{"compound": "ordered ZnS0.5Se0.5", "space_group": "#8", "system": "under uniaxial strain of -0.5% in the [100] direction", "method": "MACE-MPA-0 (machine-learned potential)", "volume per atom [Å^3/atom]": 22.0}
{"compound": "Hg3O2Cl2", "space_group": "#14", "measured": "volume 19.73 Å³/atom (diffraction)", "method": "r²SCAN", "volume per atom [Å^3/atom]": 19.8}
{"compound": "Ca3MgBr8", "space_group": "#166", "method": "r2SCAN+rVV10", "volume per atom [Å^3/atom]": 30.9}
{"compound": "Ce6Mg23As", "space_group": "Fm-3m", "measured": "volume 25.79 Å³/atom (298 K, diffraction)", "method": "r²SCAN", "volume per atom [Å^3/atom]": 25.8}
{"compound": "Pb3CdS2Se2", "space_group": "#166", "method": "PET-OMat-S (machine-learned potential)", "volume per atom [Å^3/atom]": 26.8}
{"compound": "HfSiC2", "space_group": "#26", "method": "PET-MAD-S 1.6 (machine-learned potential)", "volume per atom [Å^3/atom]": 12.7}
{"compound": "Ce4Si3S12", "space_group": "#161", "measured": "volume 22.33 Å³/atom (diffraction)", "method": "r²SCAN", "volume per atom [Å^3/atom]": 22.7}
{"compound": "ZnHfO3", "space_group": "R-3", "method": "PBE0", "volume per atom [Å^3/atom]": 11.6}